Simulation summary

- MgLaScCd (space group F-43m): SevenNet-0 (machine-learned potential) (remark: without LO-TO splitting) maximum zone-center phonon frequency (no LO-TO splitting) 151 cm-1
- zirconium tritelluride (001) on top of copper cadmium tin sulfide (001): r²SCAN+rVV10 with HSE06 band edges (remark: this method failed a lab check: a barrier's change between two metals on one substrate) Schottky barrier to the conduction band 0.58 eV, Schottky barrier to the valence band 0.49 eV
- GaPd6SnSr2 (space group #12): r2SCAN average imaginary part of the interband relative permittivity (800–2500 nm) 26
- Mg2V2O7 (magnesium pyrovanadate) (space group #2), Al at the Mg position, Wyckoff 2i, x = 0.01, y = 0.29, z = 0.08, growth conditions giving the defect its lowest formation energy: r²SCAN with HSE06 band edges (remark: further charges may be stable) charge-state +1 formation energy (EF at the VB maximum) -2.73 eV, charge-state 0 formation energy (EF at the VB maximum) 0.47 eV
- BiO3Rh (space group #63): SCAN net magnetic moment μ 0.0 μB/atom
- CaP2PdRh (space group #119): r2SCAN bulk modulus K 136 GPa
- As3FO12Sr5 apatite, electrons: r²SCAN+SOC Seebeck coefficient (1e+18 cm⁻³ doping, 300 K) -395 μV K⁻¹, Seebeck coefficient (1e+19 cm⁻³ doping, 300 K) -205 μV K⁻¹, Seebeck coefficient (1e+20 cm⁻³ doping, 300 K) -63 μV K⁻¹
- Cr2O6Re (space group #136): r²SCAN+U net magnetic moment μ 0.8 μB/atom
- HgSiF6 (mercuric fluorosilicate) (space group #148): PBEsol crystallographic density Dx 5.549 g cm⁻³, mean nearest-neighbour distance 1.779 Å, cell parameter a 5.082 Å, unit-cell edge length c 13.76 Å, avg. NN distance at the Si site (6 neighbors) 1.703 Å
- Pd4CuSn (space group C2/m): r2SCAN orbital-resolved DOS at EF for Pd 4d (eV⁻¹ per Pd atom) 0.30, orbital-resolved DOS at EF for Cu 3d (eV⁻¹ per Cu atom) 0.12, orbital-resolved DOS at EF for Sn 5s (eV⁻¹ per Sn atom) 0.14, orbital-resolved DOS at EF for Sn 5p (eV⁻¹ per Sn atom) 0.31
- rhodium (001) coating on orthorhombic perovskite-structured lanthanum scandate (100): r²SCAN+rVV10 (remark: this method failed a lab check: a work of adhesion's change between two substrates) work of separation W_sep 1.94 J/m², work of adhesion (capped at twice the metal surface energy) 1.94 J/m², contact angle 112 deg
- magnesium germanium phosphide (110) with a bismuth (0001) overlayer: r²SCAN+rVV10 (remark: this method failed a lab check: work of separation) work of separation W_sep 0.463 J/m²
- C13H9CuN3O3S2 (space group P-1): r²SCAN+rVV10 shifted to the HSE06 gap calculated offset of the absorption onset above the band gap 0.09 eV, optical absorption edge at 10 μm⁻¹ (direct transitions only) 2.69 eV, optical absorption coefficient for vertical transitions at a wavelength of 589 nm 0.00 per μm, ideal solar cell efficiency for a 0.5 μm thick absorber with direct absorption only 6.0 %
- SrCu2(BO3)2 (strontium copper borate) (space group #121): r²SCAN and HSE06 max. polar LO freq. 1424 cm-1
- BaLa2VO5 (space group Immm): HSE06 calculated bandgap 1.0 eV
- BrLaO7Pb6 (space group #63): r²SCAN+rVV10 lanthanum electric field gradient (Vzz) 5.22 ×10²¹ V/m², asymmetry parameter η of the La EFG tensor 0.46, absolute value of the nuclear quadrupole coupling constant of lanthanum 26.0 MHz, max. NQR freq. (La) 5.45 MHz, bromine electric field gradient (Vzz) -3.44 ×10²¹ V/m², asymmetry parameter η of the Br EFG tensor 0.48
- AlS3Si (space group #162): r²SCAN+rVV10 average volume per atom 20 Å3/atom
- Li4MoO5 (space group #2), temperature: 300 K: r2SCAN cutoff frequency for 50% of the phonon heat transport in 100 nm grains 84 cm-1, cutoff frequency for 90% of the phonon heat transport in 100 nm grains 377 cm-1
- GaSnSr4 (space group #15): r2SCAN Fermi-level density of states 0.33 per eV per atom
- Sr4BiP2 (space group I-42d): r²SCAN+rVV10 strontium electric field gradient (Vzz) -3.18 ×10²¹ V/m², asymmetry parameter η of the Sr EFG tensor 1, absolute value of the nuclear quadrupole coupling constant of strontium 23.4 MHz, max. NQR freq. (Sr) 3.57 MHz, bismuth electric field gradient (Vzz) 11.7 ×10²¹ V/m², asymmetry parameter η of the Bi EFG tensor 0.00
- Cs2F6IrK(110) surface (space group #225), 6.4 Å slab: BLYP surface ionization energy 3.3 eV
- AlFeTi (space group #62): r2SCAN T_ord (mean field) 809 K, paramagnetic Curie temperature θp 809 K, width of the magnon spectrum 350 meV
- orthorhombic erbium orthochromite: PBEsol average volume per atom 11 Å3/atom [measured: volume 10.83 Å³/atom (diffraction)]
- Hg2Mg2SSe3 (space group #156): PET-OMat-S+D3(BJ) (machine-learned potential) bulk modulus K 51 GPa
- Au2Cd2La (space group #69): r2SCAN cell parameter a 5.972 Å, b-axis lattice constant 5.979 Å, unit-cell edge length c 13.14 Å, crystallographic density Dx 10.72 g cm⁻³, mean nearest-neighbour distance 2.893 Å, mean Cd–neighbor distance (8 nearest neighbors) 2.920 Å
- BaCuO4(001) surface (space group #2), O termination above BaO: r2SCAN surface energy γ 0.3 J/m²
- perovskite BiO3Sr: HSE06 electronic dielectric constant 6.08, refraction index 2.47, birefringence Δn 0.064, optical reflectivity at photon energies below Eg 0.179, electronic polarizability αe 11.6 Å³ per formula unit
- Ga2Pd (space group #140): r2SCAN crystallographic density Dx 8.322 g cm⁻³, mean nearest-neighbour distance 2.636 Å, cell parameter a 5.958 Å, unit-cell edge length c 5.528 Å, avg. NN distance at the Ga site (15 neighbors) 3.041 Å
- Zn0.375Hg0.625S/magnesium sulfide heterojunction on a (001) ZnSe substrate: HSE06+SOC conduction-band edge of the second layer above that of the first layer 1.979 eV, valence-band edge of the first layer above that of the second layer 1.346 eV, calculated band gap Eg of the first layer 1.213 eV, calculated band gap Eg of the second layer 4.539 eV
- Cu5Li2O14Si4 (space group #2): HSE06 formation energy per atom -2.0 eV/atom
- VO (vanadium(II) oxide) (space group #59), temperature: 600 K: r²SCAN+U frequency ω at which the normalized cumulative κL reaches 50% 135 cm-1, frequency ω at which the normalized cumulative κL reaches 90% 244 cm-1
- HoO2TeY (space group #11): r2SCAN me* 0.67 m₀